Computed values

r²SCAN gives Pd13Al2 (P-1) an average Bader charge of Pd of -0.29 e and an average Bader charge of Al of 1.88 e.

r2SCAN+rVV10 predicts that Bi2 In3 Sr1 (C2/m, #12) has a plasma frequency ωp of 2.92 eV, an rms electron group velocity at EF of 5.86 ×10⁵ m/s, an interconnect figure of merit ρλ of 36.0 ×10⁻¹⁶ Ω m², a smallest principal plasma frequency of 2.28 eV, a maximum plasma frequency of 3.37 eV and a ρ × λ (best axis) of 28.8 ×10⁻¹⁶ Ω m².

HSE predicts that Zn substituting for In in a sheet of InGeS3 (1 in 8) (remark: doubtful: it includes the strain energy of another functional's geometry) has a substitution energy E_sub of 1.51 eV.

PET-OMat-S+D3(BJ) (machine-learned potential) gives Hf1 K2 Li2 Te4 (C222, #21) a lowest zone-centre optic mode frequency (negative when imaginary) of 32.71 1/cm.

GGA-PBEsol gives Nb3Tc4In2 (I4/mmm) a net magnetization of 0.00 μ_B/atom.

MACE-MPA-0 (machine-learned potential) gives O4 Pb2 Ta1 (I4/mmm, #139) (at p = 2 GPa) a lowest zone-centre optic mode frequency (negative when imaginary) of -70.28 1/cm.

When PbS0.5Se0.5 (alloy, Fm-3m) is measured, the band gap is 0.33 eV (300 K). HSE gives Pb2SeS (R-3m) (2 + 2 superlattice) a computed VBM–CBM gap of 0.82 eV.

r²SCAN gives Co5 Cr1 P1 (P4/mmm, #123) a computed VBM–CBM gap of 0.00 eV.

r²SCAN gives Ag1 Au1 Ba4 O1 (Cmcm, #63) a DOS at the Fermi level (SOC included) of 0.65 per eV per atom.

r2SCAN with spin–orbit coupling gives Al1 Fe1 Pt2 (I4/mmm, #139) a magnetocrystalline anisotropy coefficient of -7.41 MJ/m³, a magnetocrystalline energy of -2.6 meV per magnetic atom and a μ₀M_spin of 0.71 T.

r²SCAN gives Y6MgNi2 (Immm) a bulk modulus B0 of 53 GPa.

r²SCAN predicts that Be1 Hg1 S4 Zn2 (R3m, #160) (uniaxial ε_[1-100] = +1.5%, ε⊥ = 0) has a computed VBM–CBM gap of 1.38 eV.

r2SCAN+U gives In1 Li1 Mo3 O8 (P3m1, #156) (evaluated at temperature T = 600 K) a frequency at which the normalised accumulated lattice thermal conductivity for 100 nm crystallites reaches 50% of 100 1/cm and a frequency at which the normalised accumulated lattice thermal conductivity for 100 nm crystallites reaches 90% of 213 1/cm.

r²SCAN predicts that KTaV2O8 (Pnma) has a bulk modulus B0 of 27 GPa.

r2SCAN+rVV10 gives Ba1 Cu1 Gd1 S1 Se2 (Cmcm, #63) a me* of 0.56 mₑ.

Boltzmann equation in r2SCAN+rVV10 predicts that Ag1 Cd2 In1 S4 (Cm, #8) has a fraction of the phonon thermal conductivity carried by interband tunneling at 300 K (r2SCAN BTE) of 9.47 %, a ratio of κL in the most conductive direction to that in the least conductive at 300 K (Boltzmann transport, r²SCAN) of 1.59, a κ_lat along the lowest-conductivity axis (T = 300 K, BTE, r²SCAN) of 0.95 W/(m K), an average relative linewidth ⟨Γ/ω⟩ at 300 K from the r2SCAN phonon Boltzmann equation of 3.31 % and a BTE-calculated mean phonon thermal conductivity κph at 300 K using the r²SCAN functional of 1.14 W/(m K).